{"compound": "Fe2OCl4", "space_group": "C2/m, No. 12", "method": "r²SCAN+U+rVV10", "E_form [eV per atom]": -1.15}
{"compound": "CsCl-type ruthenium monosilicide", "system": "(110) surface, slab thickness = 10.2 Å", "method": "optB88-vdW", "density of electronic states g(E) within roughly 0.2 eV on either side of the Fermi level [states/eV per atom]": 0.369}
{"compound": "YCrI (yttrium chromium iodide)", "space_group": "P-3m1, No. 164", "method": "r²SCAN+rVV10", "volumetric mass density [g/cm³]": 5.04, "cohesive energy [eV per atom]": 3.84, "D(EF) [per eV per atom]": 0.236}
{"compound": "lutetium orthoaluminate", "space_group": "C2/c, No. 15", "method": "HSE06", "theoretical bandgap energy [eV]": 5.92}
{"compound": "Ba2NbO4 (barium niobium oxide)", "space_group": "I4/mmm, No. 139", "method": "r²SCAN+rVV10, for the best-conducting or the mean polarisation", "ħω_p of the lowest plasmon (most conductive polarisation or polarisation average) [eV]": 1.80}
{"compound": "NaNCO", "space_group": "R3m, No. 160", "method": "PBEsol", "V/N [Å^3/atom]": 14.2, "experiment": "volume 13.93 Å³/atom (diffraction)"}
{"compound": "nickel diselenide", "space_group": "P-3m1, No. 164", "method": "r²SCAN+rVV10", "V/N [Å^3/atom]": 18.0, "experiment": "NiSe2 (Pa-3): volume 17.65 Å³/atom (diffraction)"}
{"compound": "Lu5Na2K2CsO10", "space_group": "R-3m, No. 166", "method": "r²SCANh", "V/N [Å^3/atom]": 14.8}
{"compound": "GeAsSe", "space_group": "P2221", "method": "r²SCAN+D4", "E_form [eV per atom]": -0.20}
{"compound": "Na3MgNbO5 (sodium magnesium niobium oxide)", "space_group": "P-1, No. 2", "method": "the RPA on the volume (on PBEsol's orbitals)", "equilibrium volume V0 within the random phase approximation (RPA) [Å^3/atom]": 11.33}
{"compound": "LiBaInSb2 (lithium barium indium antimonide)", "space_group": "I-4m2, No. 119", "system": "spin polarization neglected", "method": "r2SCAN", "volumetric mass density [g/cm³]": 5.51, "cohesive energy [eV per atom]": 3.06}
{"compound": "alpha-lithium magnesium nitride", "space_group": "F-43m, No. 216", "method": "PBEsol", "lowest zone-center optical phonon frequency (negative if imaginary) [1/cm]": 445.9, "mean electronic dielectric constant ε∞": 5.014, "average κL at 300 K [W/m·K]": 20.43, "orientation-averaged phonon thermal conductivity at 300 K for isotopically pure material [W/m·K]": 21.20, "mean long-wavelength refractive index": 2.239, "ne − no": 0.000}
{"compound": "CsKO (cesium potassium oxide)", "space_group": "F-43m, No. 216", "system": "(111)-plane biaxial strain: +1.6%, cell clamped out of plane", "method": "LDA", "low-frequency dielectric constant": 12.0}
{"compound": "intermetallic Nb7Co6", "space_group": "R-3m, No. 166", "method": "PBE", "cell parameter a [Å]": 4.973, "c-axis lattice parameter [Å]": 26.07, "volumetric mass density [g/cm³]": 8.958, "mean nearest-neighbor separation [Å]": 2.544, "min. Co–1NN distance [Å]": 2.426, "longest Co bond length in the first coordination shell [Å]": 3.009}
{"compound": "B2 CuY", "method": "PBEsol", "E_form [eV per atom]": -0.22, "experiment": "formation enthalpy -39 kJ/mol, or -0.2 eV/atom"}
{"compound": "Ca8Si19O40F12", "space_group": "P1, No. 1", "method": "r2SCAN", "V/N [Å^3/atom]": 14.0}
{"compound": "Pb3SSe2", "space_group": "Immm, No. 71", "method": "LDA", "theoretical lowest direct band-gap energy E_dir [eV]": 0.234}
{"compound": "CsSrF3", "space_group": "Pm-3m", "method": "r2SCAN", "electronic part of the relative permittivity (εel)": 2.16, "frequency of the lowest-lying optic mode at the zone centre [1/cm]": 42, "highest zone-centre vibrational frequency including the LO shift [1/cm]": 417}
{"compound": "K2AgAs (potassium silver arsenide)", "space_group": "Cmcm, No. 63", "method": "vdW-DF3-opt2", "volumetric mass density [g/cm³]": 3.72, "E_compound − E_competing phases [meV atom⁻¹]": -42}
{"compound": "2H-stannic sulfide", "space_group": "P-3m1, No. 164", "system": "start: r²SCAN", "method": "GW (G₀W₀@r²SCAN)", "theoretical bandgap energy [eV]": 2.58, "experiment": "band gap 2.17 eV"}
{"compound": "BiRhTe (bismuth rhodium telluride)", "space_group": "Pc, No. 7", "method": "r²SCAN+rVV10", "V/N [Å^3/atom]": 24.2}
{"compound": "Si35BC35N", "space_group": "P31m, No. 157", "method": "r2SCAN", "theoretical bandgap energy [eV]": 1.58}
{"compound": "SnSiO4", "space_group": "P-421m, No. 113", "method": "PET-OMAD-S (machine-learned potential)", "V/N [Å^3/atom]": 9.9}
{"compound": "KCuS (potassium copper sulfide)", "space_group": "Pnma, No. 62", "method": "r2SCAN", "V/N [Å^3/atom]": 29.4}
{"compound": "trigonal tellurium", "system": "+0.8% equibiaxial strain in (0001)", "method": "r²SCAN+D3(BJ)-ATM", "theoretical lowest direct band-gap energy E_dir [eV]": 0.484, "experiment": "unstrained Te (P3121): band gap 0.33 eV (0 K)"}
{"compound": "3R-Lu2CCl2", "method": "r²SCAN+D4", "E_form [eV per atom]": -1.87}
{"compound": "Cd displaced from its lattice site in GaSb at −2.5% strain", "method": "PBEsol with the dimer method", "return barrier [eV]": 0.209}
{"compound": "intermetallic Ti3Nb3HgIn", "space_group": "Pmm2, No. 25", "method": "PBEsol with the coupling to phonons", "γ [mJ/(mol K²)]": 25.51}
{"compound": "tungsten dioxydifluoride", "space_group": "Fmm2, No. 42", "method": "r2SCAN", "electronic part of the relative permittivity (εel)": 3.73}
{"compound": "Ag5Pb2O6 (silver lead oxide)", "space_group": "P-31m, No. 162", "method": "r²SCAN, from the Fermi surface", "average unscreened plasma frequency [eV]": 2.44}
{"compound": "TaNb2C3 (tantalum niobium carbide)", "space_group": "P63/mmc, No. 194", "method": "r2SCAN", "incompressibility [GPa]": 314}
{"compound": "intermetallic Sc2Al", "space_group": "I4/mcm, No. 140", "method": "r2SCAN", "volumetric mass density [g/cm³]": 2.85, "E_compound − E_competing phases [meV atom⁻¹]": 117, "cohesive energy [eV per atom]": 4.14, "D(EF) [per eV per atom]": 1.01}